tetragonal CsRbCaBr4 (I4mm) by r²SCAN+rVV10 => electron effective mass 0.40 electron masses
tetragonal ordered Hf0.5Ti0.5Ag (P4mm) by r2SCAN => states at the Fermi level 0.59 per eV per atom
hexagonal Nb2ZnC (P6_3/mmc) by r2SCAN => unscreened plasma energy of free electrons 2.47 eV, lowest plasmon 18.41 eV, sunlight absorbed by an opaque piece 45 %, daylight through a 10 nm film 26 %, width of hyperbolic range 0.00 eV, mean interband ε2 from 800 to 2500 nm 39
rhombohedral Bi3ScSe3Te3 (R3m) by rVV10 => hole mass (harmonic mean over directions) 0.781 m_e
hexagonal HfAuAl(11-20) slab (P-6m2), 8.8 Å film by r2SCAN => mean distance to the nearest neighbour 2.689 Å, distance between the film's outermost nuclei 7.056 Å, shortest distance between two atoms 2.503 Å
rhombohedral Sr3Mn2O6 (R-3c), at 300 K by r²SCAN+U => lattice thermal conductivity within one 100 nm grain (a) 3.5 W/(m K), lattice thermal conductivity within one 100 nm grain (b) 3.5 W/(m K), lattice thermal conductivity within one 100 nm grain (c) 5.2 W/(m K)
trigonal ScPd2Ga2Sn (P-3m1) by r2SCAN => permittivity at 633 nm (ε1) -8.4, permittivity at 633 nm (ε2) 18
tetragonal Pb3MgSe4 (P4/mmm) by GFN1-xTB (tight binding) => elastic constant C44 15.58 GPa, Poisson's ratio (Hill average) 0.307, longitudinal speed of sound in a polycrystal 4.040 km/s, transverse speed of sound in a polycrystal 2.130 km/s, elastic Debye temperature 242.4 K
triclinic C22H42 (P-1) by r²SCAN+rVV10 => electrons per atom (filled shells, C 2p) 3.2, band centre from the valence band top (filled shells, C 2p) -4.60 eV, electrons per atom (filled shells, H 1s) 0.7, band centre from the valence band top (filled shells, H 1s) -4.50 eV
tetragonal FeC4N6 (P4_2/mnm) by PET-OMat-S+D3(BJ) (machine-learned potential) => lowest optical phonon at the zone centre (negative if imaginary) 41.10 cm⁻¹
orthorhombic Te2SO7 (Pmn2_1) by r²SCAN+rVV10 => highest mode slope 0.6 cm-1/GPa, highest mode Gruneisen parameter 0.02, least Gruneisen parameter of modes from 50 cm-1 -0.55, bulk modulus 38 GPa
RbAsCl6 (F-43m) by r²SCAN+rVV10 => band centre from the valence band top (filled shells, Cl 3p) -1.62 eV
hexagonal Cr4InGeN2 (P-6m2) by r2SCAN => wavelength (dip in reflectance) 400 nm, reflectance (dip in reflectance) 47 %
tetragonal La2TiIr3Si4 (P-4m2) by r2SCAN => shear modulus 41.4 GPa, Young's modulus 114 GPa, Poisson ratio 0.38, density 9.26 g/cm³, hydrostatic bulk modulus 153 GPa, universal anisotropy index 0.31
monoclinic IrTe3 (P2_1/c) by r²SCAN+rVV10 => formation energy -0.27 eV per atom
Zr3NbPd4Ga4 (Cm) by PET-OMat-S (machine-learned potential) => formation energy -0.57 eV per atom
triclinic C6H6N2O2Te (P-1), -1% biaxial strain in the (001) plane by r²SCAN+D3(BJ) => hole mass (harmonic mean over directions) 2.113 m_e
ScCu4In (F-43m) by r2SCAN => shear modulus 67.7 GPa, Young's modulus 173 GPa
hexagonal Sc2Fe3Co (P6_3/mmc) by r2SCAN => shear modulus 73 GPa, Young's modulus 183 GPa
tetragonal CrZrNbO6 (P4_2nm) by r²SCAN+U => mean Bader charge (Cr) 1.93 e, mean Bader charge (Zr) 2.71 e, mean Bader charge (Nb) 2.91 e, mean Bader charge (O) -1.26 e
hexagonal Ba4Ta2O9 (P6_3/m), valence-band holes by r²SCAN with spin–orbit coupling (remark: The holes are so heavy that they may hop rather than move in bands, which the calculation assumes) => Seebeck coefficient at 300 K (doping 1e+18 per cm³) 754 μV/K, Seebeck coefficient at 300 K (doping 1e+19 per cm³) 556 μV/K, Seebeck coefficient at 300 K (doping 1e+20 per cm³) 358 μV/K, Seebeck coefficient at 300 K (doping 1e+21 per cm³) 160 μV/K
monoclinic Ag3As2 (C2/m) by r²SCAN+rVV10 => volume 20.0 Å³ per atom
triclinic C14H30O22S2Zn (P-1) by r²SCAN+rVV10 shifted to the HSE06 gap => refractive index at long wavelengths 1.66, electronic permittivity 2.74, refractive index at 589 nm 1.69, birefringence at long wavelengths 0.259, birefringence at 589 nm 0.295, Abbe number 25
U2Np3NbN6 (C2/m) by r2SCAN => nearest neighbours (Nb–N) 2.27 Å, nearest neighbours (U–N) 2.35 Å, nearest neighbours (Np–N) 2.46 Å
orthorhombic ordered Ba0.5Ca0.5Ga2O4 (Imm2) by HSEsol => volume 13.6 Å³ per atom; vs expt.: volume 14.01 Å³/atom (293 K, diffraction)
monoclinic YBiFe6(BO3)8 (P2) by r²SCAN+U => hole mass (along b) 2.4 m_e, hole mass (normal to the ab plane) 3.1 m_e, hole mass (along a) 6.0 m_e
CoPd5P (P4/mmm) by r²SCAN with spin–orbit coupling => magnetic hardness parameter 1.84, bound on the energy product 23 kJ/m³, spin magnetisation 0.34 T
LiNaNb2O6 (Pmm2) by LDA (remark: doubtful: it includes the strain energy of another functional's geometry) => formation energy -2.85 eV per atom
orthorhombic BeRh2O4 (Pnma) by r²SCAN+U => bulk modulus 237 GPa
Mg4Hf4Sb3As (Amm2) by optB88-vdW => density of states within about 0.4 eV of the Fermi level 0.437 states/eV per atom
trigonal KNaPtH6 (P312) by r²SCAN with spin–orbit coupling => valence spin splitting 87 meV, valence spin splitting coefficient α 0.38 eV Å, conduction spin splitting 2 meV, conduction spin splitting coefficient α 0.07 eV Å
rhombohedral Al4Hf2ZrC6 (R-3m), Ga_Al (site 1 of 2), 1 in 16 by r2SCAN => lattice constant a 3.323 Å, lattice constant c 49.00 Å, mean distance from the doped site to its 4 nearest neighbours 2.102 Å, change in volume per atom 0.137 %